Values from experiment

## Mn3Ga (tetragonal D0_22, I4/mmm, 8 atoms per cell, 300 K, X-ray diffraction)
Measured results
cell volume V: 108.6 Å³, or 13.58 Å³ per atom

## YbMg2Sb2 (P-3m1, Z = 1, diffraction)
Measured results
cell volume V: 141.2 Å³, or 28.24 Å³ per atom

## MnO2 (pyrolusite, P42/mnm, 6 atoms per cell)
Measured results
cell volume V: 55.64 Å³, or 9.27 Å³ per atom

## LaTe (Fm-3m, Z = 4, diffraction)
Measured results
cell volume V: 265.7 Å³, or 33.22 Å³ per atom

## Na2SO3 (P-3, 12 atoms per cell, diffraction)
Measured results
cell volume V: 157.2 Å³, or 13.10 Å³ per atom

## CrHO2 (Pmn21, Z = 2, diffraction)
Measured results
cell volume V: 61.61 Å³, or 7.70 Å³ per atom

## Mn4Nb2O9 (P-3c1, 30 atoms per cell, synchrotron powder X-ray diffraction)
Measured results
cell volume V: 351.5 Å³, or 11.72 Å³ per atom

## SiB6 (Pm-3m, 7 atoms per cell, diffraction)
Measured results
cell volume V: 70.44 Å³, or 10.06 Å³ per atom

## Cu10Sn3 (P63/m, Z = 2, diffraction)
Measured results
cell volume V: 364.5 Å³, or 14.02 Å³ per atom

## Co2Al5 (D8_11, P63/mmc, 28 atoms per cell)
Measured results
cell volume V: 385.4 Å³, or 13.77 Å³ per atom

## LiErO2 (I41/amd, Z = 4, diffraction)
Measured results
cell volume V: 200.5 Å³, or 12.53 Å³ per atom

## LuBi2IO4 (P4/mmm, 8 atoms per cell, diffraction)
Measured results
cell volume V: 143.1 Å³, or 17.89 Å³ per atom

## WNi4 (β, D1a MoNi4-type, I4/m, 10 atoms per cell)
Measured results
cell volume V: 116 Å³, or 11.60 Å³ per atom

## TlS (I4/mcm, 16 atoms per cell)
Measured results
cell volume V: 409.9 Å³, or 25.62 Å³ per atom

## GaH4C6S2NCl4 (P212121, Z = 4, 296 K, diffraction)
Measured results
cell volume V: 1231 Å³, or 17.10 Å³ per atom

## ThZn4 (body-centred tetragonal, I4/mmm, Z = 2)
Measured results
cell volume V: 188.2 Å³, or 18.82 Å³ per atom